When TiCu$_{4}$Ag (#216) is calculated with DFT (PBE), the crystal density is 8.32 g/cm³, the energy relative to competing phases is 39 meV/atom, the energy of cohesion is 3.69 eV atom⁻¹ and the DOS at E$_{F}$ is 0.90 per eV per atom.
When KSrBiO$_{3}$ (#147) is calculated with DFT (r2SCAN), the crystal density is 5.50 g/cm³, the energy relative to competing phases is -7 meV/atom and the energy of cohesion is 4.24 eV atom⁻¹.
We ran DFT (r2SCAN) on AlTi (#194) and found that its second-order elastic constant C$_{13}$ is 77.40 GPa, its second-order elastic constant C$_{33}$ is 236.9 GPa, its second-order elastic constant C$_{44}$ is 87.75 GPa, its Poisson's ratio ν$_{H}$ in the Hill approximation is 0.297, its aggregate compressional wave velocity V$_{P}$ is 7.012 km/s and its aggregate shear-wave velocity V$_{S}$ is 3.769 km/s. In experiments on AlTi (γ, P4/mmm), the Poisson's ratio is 0.238.
When the Ca center in Ga$_{30}$In$_{6}$N$_{36}$ is calculated with VASP (PBE), the trap energy measured from the top of the valence band is 0.2318 eV, the log10 of the hole-capture rate coefficient is -5.64 cm³/s, the peak temperature in the DLTS spectrum is 103 K and the photoluminescence energy is 2.17 eV.
When CaZn(SeCN)$_{4}$ (#2) is calculated with DFT (r2SCAN), the crystal density is 2.90 g/cm³, the energy relative to competing phases is 360 meV/atom and the energy of cohesion is 4.62 eV atom⁻¹.
When LiCuS (#62) is calculated with DFT (r2SCAN), the atomic volume is 17.3 A^3/atom.
When Y$_{3}$BPI (#156) is calculated with DFT (r2SCAN), the crystal density is 4.91 g/cm³, the energy relative to competing phases is 154 meV/atom, the energy of cohesion is 4.92 eV atom⁻¹ and the DOS at E$_{F}$ is 0.34 per eV per atom.
When TiNbCN (#123) is calculated with PBEsol with the coupling to phonons, the γ is 6.31 mJ/(mol K²).
When Ta$_{5}$Mo$_{2}$B$_{4}$C$_{4}$ (#71) is calculated with DFT (PBEsol), the formation energy is -0.70 eV atom⁻¹.
We ran DFT (r2SCAN) on cubic Cs$_{2}$AgSbBr$_{6}$ and found that its crystal density is 4.56 g/cm³, its energy relative to competing phases is -4 meV/atom and its energy of cohesion is 2.72 eV atom⁻¹.
When wurtzite BAs (#186) is calculated with DFT (r2SCAN), the crystal density is 5.21 g/cm³ and the energy of cohesion is 4.62 eV atom⁻¹. Experiment gives BAs (zincblende, F-43m) a density of 5.22 g/cm³ (300 K).
We ran DFT (PBEsol) on TaNbC2 (P-6m2) and found that its incompressibility is 298 GPa.
When Y$_{4}$NiZn$_{3}$ (#229) is calculated with DFT (r2SCAN), the total solar absorptance of a smooth, flat surface is 46 %, the Q$_{LSP}$ (−ε′/ε″) at 633 nm is 0.00, the R(633 nm) is 48 %, the light transmittance τ$_{v}$ of a layer of thickness 10 nm under daylight illumination is 32 %, the 633 nm reflectivity contrast between light polarizations is 0 points and the mean interband contribution to Im ε between 800 and 2500 nm is 26.0.
When Cu (#225) is calculated with PET-OMAD-S (machine-learned potential), the Poisson's ratio ν$_{H}$ in the Hill approximation is 0.347, the aggregate compressional wave velocity V$_{P}$ is 4.869 km/s, the aggregate shear-wave velocity V$_{S}$ is 2.354 km/s and the Debye temperature from elastic constants is 350.8 K. As measured, it has a Poisson's ratio of 0.34 (polycrystal, 295 K), a longitudinal speed of sound of 5.01 km/s (approximate), a transverse speed of sound of 2.27 km/s (298 K) and a Debye temperature of 343 K (fcc).
We ran PBEsol+D3 on β-Li$_{3}$Sb ([110] axis strained uniaxially by +1.6%) and found that its CBM effective mass is 0.36 m_e.
We ran AM05 on CuTi (#63) and found that its atomic volume is 13.7 A^3/atom. In the lab, CuTi (P4/mmm) shows a volume of 14.08 Å³/atom (diffraction).